Formula	Symmetry	Case	Theory	Remark	Result	observed
monoclinic Ag5 Ga2 Mg4	#10	-	r2SCAN meta-GGA	-	V/N 18.2 Å3/atom	-
LaCo2Cu	R-3m	-	r2SCAN meta-GGA	-	shortest Co–Cu distance 2.40 Å; shortest La–Co distance 2.67 Å	-
tetragonal Ag1 Ta1 Zr1(1 0 0) slab	#129	thickness t = 6.8 Å	EAM (force field)	-	surface energy 1.73 J m⁻²	-
C49-TiSi2/silicon(110) Schottky contact, with F segregation	-	-	r2SCAN meta-GGA	-	specific interfacial energy -0.01 J m⁻²	-
Sc4C2SbTe	P-6m2	(11-20) surface, 6.9 Å film	PET-MAD-S 1.6 (machine-learned potential)	-	surface energy 1.23 J m⁻²	-
orthorhombic Al1 V1	#65	-	DFT (PBEsol)	-	intrinsic resistivity at 300 K 13.0 uOhm cm	-
rhombohedral Au	#166	-	DFT (PBEsol)	-	speed of sound (shear waves, polycrystal) 1.202 km/s; Debye characteristic temperature from elastic data 158.0 K	Au (Fm-3m): transverse speed of sound 1.19 km/s (polycrystal), Debye temperature 165 K (low-temperature value)
triclinic NbS3	-	+0.8% biaxial strain parallel to (001)	rev-vdW-DF2	-	E(ε) − E(0) 1.032 meV/atom; mean in-plane stress σ∥ (positive = tensile) 1.274 GPa	-
Ag5Te2Se2	C2/m	-	r²SCAN+rVV10	-	L* 65; CIELAB a* (+ red, − green) -3; yellowness (b*) -4; chroma C* 5	-
triclinic C11H20PPd	#2	-	r²SCAN+rVV10	-	calculated VBM–CBM gap 2.41 eV	-
nickelphosphide (Ni3P)	-	-	r²SCAN+D4	-	ΔHf -0.46 eV per atom	formation enthalpy -52.4 kcal/mol, or -0.568 eV/atom (298 K)
Ga2S2Te	I41md	P substituting for S, 1 in 12	HSE12s	-	calculated energy separation between the highest filled and lowest empty states 0.000 eV	-
monoclinic Br1 Hg1 La1 O2	#11	-	HSE06 hybrid DFT	-	calculated VBM–CBM gap 3.87 eV	-
tetragonal Cr1 Rh4 Zn3	#123	-	r2SCAN meta-GGA	-	mean Bader effective charge QB of Cr 1.02 e; mean Bader effective charge QB of Rh -0.58 e; mean Bader effective charge QB of Zn 0.43 e	-
MgPb3S2Se2	Pmm2	-	HSE06 hybrid DFT	-	effective mass of electrons 0.15 m0	-
NdOs4As12	Im-3	-	r2SCAN meta-GGA	-	electric field gradient Vzz at Nd 0.00 ×10²¹ V/m²; electric field gradient Vzz at As -14.9 ×10²¹ V/m²; asymmetry parameter of the electric field gradient at As 0.48; absolute value of the nuclear quadrupole coupling constant of arsenic 112 MHz; highest zero-field quadrupole resonance frequency of the As nuclei 58.0 MHz	-
hexagonal Dy1 Ga1 Zn1	#187	-	r2SCAN meta-GGA	-	ρph(300 K) along the best-conducting direction (r2SCAN) 16.19 uOhm cm	-
monoclinic Al1 Ga1 Rb2 Sn4	#4	-	r2SCAN meta-GGA	-	phonon thermal conductivity κph in the direction where it is highest, from the Boltzmann equation with r2SCAN at 300 K 1.01 W/(m·K)	-
P63/mmc Mg(0001) on P21/c MoO2(10-1), fit 3	-	-	r²SCAN+rVV10	-	work of separation (WoS) 2.26 J m⁻²; d_min (film–substrate) 1.98 Å; work function difference (Mg minus MoO2) -0.915 eV	-
brownmillerite Sr2ScGaO5	-	V_Sc, in the growth regime where the defect forms most readily	r²SCAN with HSE06 band edges	-	formation energy at the VBM for charge state +3 2.35 eV; formation energy at the VBM for charge state +2 2.64 eV; formation energy at the VBM for charge state +1 3.37 eV; formation energy at the VBM for charge state -1 5.73 eV; formation energy at the VBM for charge state -2 7.00 eV; formation energy at the VBM for charge state -3 8.74 eV	-
monoclinic Ge1 Na1 Nb1 O5	#15	-	r2SCAN meta-GGA	-	effective mass of electrons 0.99 m0	-
CaZn2F6	C2/m	-	r2SCAN meta-GGA	-	density of states effective mass for electrons 0.56 m0; effective DOS Nc (T = 300 K) 1e+19 cm^-3; energy separation between the two lowest conduction bands 3.29 eV; hole effective mass 4.2 m0; hole DOS effective mass 9.2 m0; 300 K effective density of valence-band states NV 7e+20 cm^-3	-
tetragonal Pd14 Sc1 Ta1	#123	-	r2SCAN meta-GGA	-	real part of the dielectric constant at a wavelength of 633 nm -3.0; absorptive part ε2 of the complex permittivity for 633 nm light 32	-
tetragonal Ge2 Ir2 Lu1(0 0 1) slab	#129	-	r2SCAN meta-GGA	perhaps lowered by a distortion	surface energy 1.55 J m⁻²	-
KCuO	Cmcm	-	r²SCAN+D3(BJ)-ATM	-	softest optical mode frequency at q = 0 (negative if unstable) 51.40 cm-1; mean electronic dielectric constant ε∞ 3.678; long-wavelength index of refraction (isotropic average) 1.918	-
trigonal Cr3 Mo5 N8	#156	-	HISS	-	electronic DOS in a window of about ±0.4 eV centered on the Fermi energy 0.217 states/eV per atom	-
orthorhombic Ce2 Co3 Si5	#72	-	r2SCAN meta-GGA	-	stiffness matrix element C11 271 GPa; stiffness matrix element C12 110 GPa; stiffness matrix element C13 99.7 GPa; stiffness matrix element C22 235 GPa; stiffness matrix element C23 86.2 GPa; stiffness matrix element C33 218 GPa	-
monoclinic In2 Sc3 Zn4	#12	-	r2SCAN meta-GGA	metallic, and in good metals electrons carry most of the heat	B/G ratio 1.57; longitudinal elastic wave velocity (vl) 4.93 km/s; shear-wave speed cs 2.89 km/s; Debye-averaged speed of sound 3.21 km/s; characteristic Debye temperature Θ 357 K; κph,min 0.83 W/(m·K)	-
RbK2PtO2	Pnnm	-	r2SCAN meta-GGA	-	mean Bader atomic volume of rubidium 27.8 Å^3; mean Bader atomic volume of potassium 20.8 Å^3; mean Bader atomic volume of platinum 34.6 Å^3; mean Bader atomic volume of oxygen 17.6 Å^3	-
Mn8Si3Sb3	Fmm2	-	r2SCAN meta-GGA	-	ΔHf -0.15 eV per atom	-
tetragonal Au1 In2 La1	#139	-	r2SCAN meta-GGA	-	abs. cross section per particle volume (small sphere in water, 400–700 nm) 23 μm²/μm³; abs. cross section per particle volume (small sphere in water, 700–1350 nm) 2.7 μm²/μm³	-
orthorhombic Pd1 Ta1 Te5	#63	-	r²SCAN+rVV10	-	G 17.5 GPa; Young's modulus 44.9 GPa; ν 0.28; density 7.81 g/cm3; hydrostatic bulk modulus 28.6 GPa; universal anisotropic index 6.2	-